Crystal, Symmetry, Case, Functional, Remark, Result, experiment
triclinic SnZn3, P-1, 119Sn Mössbauer spectrum, r²SCAN, -, "δIS (Sn, rel. to CaSnO3 or SnO2) 2.34 mm/s; Sn Mössbauer ΔEQ -0.40 mm/s; EFG tensor eigenvalue Vzz for Sn 4.86 ×10²¹ V/m²; Sn quadrupolar asymmetry parameter ηQ 0.14", -
tetragonal Ta2Cs3OCl10, I4/mmm, -, r²SCAN+rVV10, -, opposite-spin valence band edge below the VBM 3.18 eV; energy separation between the spin-up and spin-down conduction band minima 0.21 eV, -
C3H9N3O2, P212121, -, r²SCAN+rVV10 shifted to the HSE06 gap, -, direct-transition absorption onset at α = 1 × 10⁴ cm⁻¹ 6.39 eV; theoretical energy difference ΔE (absorption onset minus band gap) 0.03 eV; direct-transition absorption onset at α = 10 × 10⁴ cm⁻¹ 6.76 eV; optical absorption coefficient for vertical transitions at a wavelength of 589 nm 0.00 per μm; ideal solar cell efficiency for a 0.5 μm thick absorber with direct absorption only 0.0 %, -
trigonal Ca3Ga3TaSi2O14 (CTGS), P321, -, LAK, -, lattice parameter along the a axis 8.161 angstrom; cell parameter along the c axis 5.004 angstrom, "a = 8.112, c = 4.986 Å (diffraction)"
TaON, C2/m, at 600 K, r²SCAN, -, lattice thermal conductivity 4.4 W m-1 K-1; lattice thermal conductivity κ_pure of isotopically pure material 4.4 W m-1 K-1; lattice thermal conductivity at a crystallite size of 100 nm 3.3 W m-1 K-1; lattice contribution to the thermal diffusivity 1.6 mm²/s; volumetric specific heat at constant volume 2.81 MJ/(m³ K); anharmonic phonon line width in % of frequency (heat-capacity-weighted average) 4.6, -
orthorhombic Ni5YAs2, Immm, -, r²SCAN, -, E_form -0.51 eV atom⁻¹, -
orthorhombic MoNb2Ti, Immm, -, HSE, -, DOS near EF (about ±0.2 eV) 0.872 states/eV per atom; average electron speed at the Fermi level 4.871 10⁵ m/s, -
hexagonal Re3Ba5O15Br, P63cm, -, r²SCAN, -, EFG tensor eigenvalue Vzz for Re 43.8 ×10²¹ V/m²; Re quadrupolar asymmetry parameter ηQ 0.02; unsigned quadrupole coupling constant (QCC) of Re 2053 MHz; highest NQR transition frequency for Re 616 MHz; EFG tensor eigenvalue Vzz for Br -0.39 ×10²¹ V/m²; Br quadrupolar asymmetry parameter ηQ 0.00, -
monoclinic TiHf3S2Se6, C2, -, r²SCAN+D3(BJ), -, electron effective mass 0.64 m0, -
Zr54Ti24Ni22 metallic glass, -, -, r²SCAN, a learned potential made the glass, mass density ρm 6.48 g/cc, -
BaPtCm2O5, P4/mbm, -, r²SCAN, -, electron DOS mass mde 4.7 m0; Nc at 300 K 2.6e+20 cm⁻³; separation between the lowest conduction band and the next one of the same spin 0.00 eV; mh 5.5 m0; hole DOS effective mass 15 m0; hole effective density of states (Nv) at 300 K 1.4e+21 cm⁻³, -
Ag0.375Mg0.625Te, P63mc, random solid solution, r²SCAN+rVV10, -, alloy mixing energy E_mix 59.3 meV per atom; interaction parameter Ω 0.506 eV per shared site; net spin magnetization 0.00 Bohr magnetons per atom; crystallographic density Dx 4.71 g/cc; excess volume relative to Vegard's law 1.4 %, -
LiNpTi2O8, C2/m, -, r²SCAN shifted to the HSE06 gap + SOC, -, theoretical energy difference ΔE (absorption onset minus band gap) 0.13 eV; direct-transition absorption onset at α = 10 × 10⁴ cm⁻¹ 3.44 eV; optical absorption coefficient for vertical transitions at a wavelength of 589 nm 0.00 per μm; ideal solar cell efficiency for a 0.5 μm thick absorber with direct absorption only 12.4 %, -
hexagonal antiperovskite Ba3SbN, -, -, HSE06 + SOC, -, undoped a-axis Seebeck coefficient at 900 K -70 μV K⁻¹; intrinsic Scc(900 K) 388 μV K⁻¹, -
tetragonal Ti2CaSrO6, P4/mmm, 1/1 superlattice, SOGGA, -, median optical transition energy 5.616 eV, -
wurtzite cadmium oxide, P63mc, -, HSE, -, theoretical bandgap energy 1.12 eV, CdO (Fm-3m): band gap = 0.8 eV
cubic Zn4TeSe3, P-43m, "terbium dopant on a zinc site (Tb_Zn), in the growth regime where the defect forms most readily", r²SCAN+rVV10 with HSE06 band edges, -, "defect formation energy ΔHD,q (q = +1, EF = EV) 0.28 eV; defect formation energy ΔHD,q (q = 0, EF = EV) 2.38 eV; defect formation energy ΔHD,q (q = -1, EF = EV) 4.63 eV", -
orthorhombic Sn3Ir2NiScLa2, Amm2, -, r²SCAN, -, E_form -0.76 eV atom⁻¹, -
hexagonal LaCl3, P63/m, holes, r²SCAN + SOC, -, maximum power factor per unit relaxation time (PF/τ) at 300 K 13 ×10¹⁰ W/(m K² s); maximum power factor per unit relaxation time (PF/τ) at 600 K 22 ×10¹⁰ W/(m K² s); maximum power factor per unit relaxation time (PF/τ) at 900 K 27 ×10¹⁰ W/(m K² s), -
Zn3SeS2, Cc, -, HSE, -, theoretical bandgap energy 2.99 eV, -
tetragonal Sn2ZnMgAs4, I-4, -, r²SCAN and r²SCAN+rVV10, -, ε∞ 11.5; lattice contribution to the permittivity ε_latt 2.26; optical index n 3.40; optical anisotropy Δn 0.055; reflectance R (hν < Eg) 0.297; optical polarizability 38.9 Å³ per formula unit, -
tetragonal ScAg5F8, I-4, -, r²SCAN, -, electron DOS mass mde 0.50 m0; Nc at 300 K 8.8e+18 cm⁻³; energy separation to the next conduction band 3.48 eV; mh 4.8 m0; hole DOS effective mass 9.3 m0; hole effective density of states (Nv) at 300 K 7.1e+20 cm⁻³, -
monoclinic FeGe2F6, C2/c, -, r²SCAN+U+rVV10, -, electron effective mass 0.41 m0, -
Hg, P6/mmm, -, r²SCAN, -, Hg–Hg nearest-neighbor distance 3.14 angstrom, -